Computed values

Compound; Space group; System; Functional; Remark; Result; experimental value
Cs₂LaNp₃O₁₂; C2/m, #12; -; r2SCAN+U; -; "hull distance 22 meV per atom; ρ 6.21 g/cm3"; -
C₁₈H₁₄Cl₂N₂Pd; C2/c, #15; -; r2SCAN+rVV10; -; "electron effective mass along a direction 8° from [001] 3.7 mₑ; electron effective mass along b 4.3 mₑ; electron effective mass m* along a direction tilted 8° from the reciprocal axis a* 8.6 mₑ"; -
chromium (111) (Im3̄m)/vanadium pentoxide (001) (P2₁/m) contact; -; -; r2SCAN+rVV10 with HSE06 band edges; this method failed a lab check: a barrier's change between two metals on one substrate; "n-type Schottky barrier 0.29 eV; p-type Schottky barrier 2.55 eV"; -
Li₄UO₅; I4/m, #87; U vacancy (V_U); r2SCAN with HSE06 band edges; -; "unpaired electron count at charge +1 1; unpaired electron count at charge 0 0.00; unpaired electron count at charge -1 1; unpaired electron count at charge -2 0.00; unpaired electron count at charge -3 1"; -
rock-salt InAs; Fm-3m; -; PBEsol; -; "mean density of states in a window of roughly ±0.2 eV centred on EF 0.558 states/eV per atom; Fermi-surface average of vF 8.608 10⁵ m/s"; -
3R-WS₂; -; under 1.5 GPa pressure; r2SCAN+D3(BJ); -; mean atomic volume 17 Å^3/atom; WS2 (R3m) at ambient pressure: volume 17.74 Å³/atom (diffraction)
CrMn₃N; Pmn2₁, #31; -; r²SCAN; -; "elastic constant C44 79.4 GPa; elastic constant C55 71.3 GPa; elastic constant C66 56.4 GPa"; -
Ca₅Sb₃; P6₃/mcm, #193; -; PBEsol; -; "ρ 3.94 g/cm3; ΔE vs. competing phases -33 meV per atom; DOS at EF 0.20 per eV per atom"; -